{"formula": "film of Zr(0001) [P6_3/mmc] on LaTaO4(100) [P2_1/c]", "xc": "r²SCAN+rVV10", "minimum interfacial distance [Å]": 2.15, "interface dipole Δ [eV]": 2.06}
{"formula": "MgZr2F10", "sg": "C2/c", "xc": "DFT-r2SCAN", "effective mass of holes at 9° to the c-axis [m₀]": 18, "mh* (∥ b) [m₀]": 29}
{"formula": "Mg2Cu2Al", "sg": "Immm, no. 71", "xc": "DFT-HSE06", "remark": "doubtful: it includes the strain energy of another functional's geometry", "E_form [eV per atom]": -0.15}
{"formula": "CdIn2SiAs4", "sg": "I-42m, no. 121", "case": "at 600 K", "xc": "r²SCAN+rVV10", "κph ∥ a [W/(m·K)]": 3.9, "lattice thermal conductivity along the b axis [W/(m·K)]": 3.9, "κL,c [W/(m·K)]": 3.5}
{"formula": "CaLa(O2)2F", "sg": "Pnma, no. 62", "xc": "DFT-r2SCAN", "shear modulus of elasticity [GPa]": 46, "tensile modulus [GPa]": 119}
{"formula": "IrV2S6", "sg": "P-1, no. 2", "xc": "r²SCAN+rVV10 shifted to the HSE06 gap", "n(589 nm) at 35° from the b axis": 3.24, "n(589 nm) at 28° from the a axis": 4.26, "refractive index at 589 nm at 53° to the c axis": 4.41}
{"formula": "Sr2V3O8(OH)", "sg": "P21/m", "xc": "r²SCAN+U", "energy above hull (E_hull) [meV atom⁻¹]": 0.0, "density ρ [g cm⁻³]": 4.15}
{"formula": "NaLi2US4", "sg": "I-4m2", "xc": "DFT-r2SCAN", "dNN(U–S) [Å]": 2.50, "dNN(Li–S) [Å]": 2.63, "dNN(Na–S) [Å]": 2.72}
{"formula": "RhSn2", "sg": "I4/mcm, no. 140", "xc": "vdW-DF-cx", "DOS near EF (about ±0.2 eV) [states/eV per atom]": 0.413}
{"formula": "CuSi15B8P8", "sg": "C2, no. 5", "case": "(221) face", "xc": "DFT-r2SCAN", "E_surf [J m⁻²]": 1.57}
{"formula": "MgInAlO4", "sg": "P4_122, no. 91", "xc": "DFT-r2SCAN", "electron Fröhlich parameter αe": 1.35, "electron polaron binding energy [meV]": 110, "polaron effective mass m*p (electron) [m₀]": 0.41, "hole–LO-phonon Fröhlich coupling αh": 5.34, "hole-polaron binding energy Eb [meV]": 461, "average energy of the polar longitudinal-optic modes [meV]": 80}
{"formula": "Ba2InZrSe5", "sg": "Cmc2_1, no. 36", "xc": "r²SCAN+rVV10", "bulk modulus [GPa]": 42}
{"formula": "Y3Pt3Ga8", "sg": "C2/m, no. 12", "xc": "DFT-r2SCAN", "density of states at the Fermi energy [per eV per atom]": 0.30}
{"formula": "Mn4O7F", "sg": "Pc", "xc": "r²SCAN+U", "product of resistivity and electron mean free path along the least favourable axis [×10⁻¹⁶ Ω m²]": 329, "spin polarisation of the current [%]": 100}
{"formula": "amorphous Al2O3-ZrO2-HfO2 (38.9 mol% Al2O3 and 6.9 mol% HfO2, balance ZrO2)", "xc": "r²SCAN+rVV10", "remark": "a learned potential made the glass", "harmonic heat capacity at 500 K [kJ/(kg K)]": 0.670, "harmonic heat capacity at 600 K [kJ/(kg K)]": 0.699}
{"formula": "Ti6PdZn", "sg": "Pmna, no. 53", "xc": "r²SCAN+rVV10", "bulk modulus [GPa]": 132}
{"formula": "Mn2Pd9Al", "sg": "P4/mmm, no. 123", "xc": "DFT-r2SCAN", "avg. Bader charge (Mn) [e]": 0.97, "avg. Bader charge (Pd) [e]": -0.41, "avg. Bader charge (Al) [e]": 1.77}
{"formula": "Cu2InAlSe4", "sg": "I-42m, no. 121", "xc": "HSE06 with spin–orbit coupling", "intrinsic S at T = 600 K (DOS scattering model) [uV/K]": -956, "intrinsic S at T = 900 K (DOS scattering model) [uV/K]": -631}
{"formula": "Zn7Se2Te5", "sg": "R3m, no. 160", "xc": "DFT-HSE06", "E_form [eV per atom]": -0.67}
{"formula": "SiC3H9Cl", "sg": "P2_1/m, no. 11", "xc": "r²SCAN+rVV10", "energy above hull (E_hull) [meV atom⁻¹]": 10, "E_coh per atom [eV per atom]": 3.96, "density ρ [g cm⁻³]": 1.20}
{"formula": "Sr2Ir3InGa4", "sg": "P-4m2, no. 115", "xc": "DFT-r2SCAN", "real part of the dielectric function at 633 nm": -5.1, "imaginary part of the dielectric function at 633 nm": 18}
{"formula": "Y2Ir7", "sg": "R-3m", "xc": "DFT-r2SCAN", "interband contribution to ε2 at 3 eV": 17, "interband contribution to ε2 at 5 eV": 8.6}
{"formula": "RuAg2CuO4", "sg": "P2/m, no. 10", "xc": "DFT-r2SCAN", "calculated bandgap energy [eV]": 0.00}
{"formula": "Sc4CoZn", "sg": "F-43m, no. 216", "xc": "DFT-r2SCAN", "shear modulus of elasticity [GPa]": 27.2, "tensile modulus [GPa]": 72.8, "Poisson's coefficient ν": 0.34, "density ρ [g cm⁻³]": 4.34, "bulk modulus [GPa]": 74.7, "universal anisotropy index (5G_V/GR + KV/KR − 6)": 0.08}
{"formula": "Sr2Zn3In4Al", "sg": "P-4m2, no. 115", "xc": "DFT-r2SCAN", "number of electrons in occupied 3d states per Zn atom": 10, "occupied Zn 3d band center relative to the Fermi level [eV]": -7.51, "number of electrons in occupied 5s states per In atom": 1.4, "occupied In 5s band center relative to the Fermi level [eV]": -5.70, "number of electrons in occupied 5p states per In atom": 2.9, "occupied In 5p band center relative to the Fermi level [eV]": -2.49}
{"formula": "As2Se2S", "sg": "C2/m, no. 12", "xc": "r²SCAN+rVV10 shifted to the HSE06 gap", "n(589 nm) at 37° from the a axis": 4.46, "refractive index at 589 nm at 19° to the c axis": 5.20, "b-axis refractive index at 589 nm": 5.89, "experiment": "As2Se2S (amorphous): refractive index = 2.7 (at 1550 nm)"}
{"formula": "CsRb2Ag3As2", "sg": "R-3m", "xc": "DFT-HSE06", "volume [Å^3/atom]": 31.9}
{"formula": "hexagonal Ni3In", "case": "at 300 K", "xc": "DFT-r2SCAN", "size of cubic forces relative to harmonic forces in per cent for classical thermal motion": 18, "four-phonon share of heat-carrying phonon scattering in per cent": 7, "percent of lattice heat conduction due to interband phonon tunneling": 5}
{"formula": "Cu4PtO5", "sg": "P2/m", "xc": "DFT-r2SCAN", "Cu RMS displacement per axis at 298 K [Å]": 0.078, "Pt RMS displacement per axis at 298 K [Å]": 0.067, "O RMS displacement per axis at 298 K [Å]": 0.082}
{"formula": "ZnO (zinc oxide)", "sg": "P6_3mc, no. 186", "xc": "r²SCAN with spin–orbit coupling", "remark": "The undoped crystal's own electrons and holes change the coefficient by 10 μV/K or more up to 10¹⁸ per cm³ at 900 K, and the second set's often at heavier doping and lower temperature too. Those values hang on the gap, and on giving electrons and holes the same relaxation time. r2SCAN usually makes a gap too narrow", "intrinsic a-axis thermopower at 600 K [uV/K]": -790, "intrinsic a-axis thermopower at 900 K [uV/K]": -509, "c-axis Seebeck coefficient αc (undoped, T = 600 K) [uV/K]": -865, "c-axis Seebeck coefficient αc (undoped, T = 900 K) [uV/K]": -589}
{"formula": "BN (boron nitride)", "sg": "P-6m2, no. 187", "case": "+3% uniaxial strain along [1-100], other dimensions held", "xc": "GFN1-xTB (tight binding)", "calculated minimum vertical band gap [eV]": 3.851, "experiment": "BN (hexagonal (h-BN), P63/mmc): smallest direct gap = 6.45 eV (film, doped, 300 K, photocurrent excitation spectroscopy)"}
{"formula": "BaLaAsO", "sg": "P2_1/c, no. 14", "xc": "HSE06+D3", "calculated lowest direct bandgap [eV]": 1.85, "calculated Eg (with SOC) [eV]": 1.73, "density ρ [g cm⁻³]": 6.00, "energy relative to competing phases [meV atom⁻¹]": 95}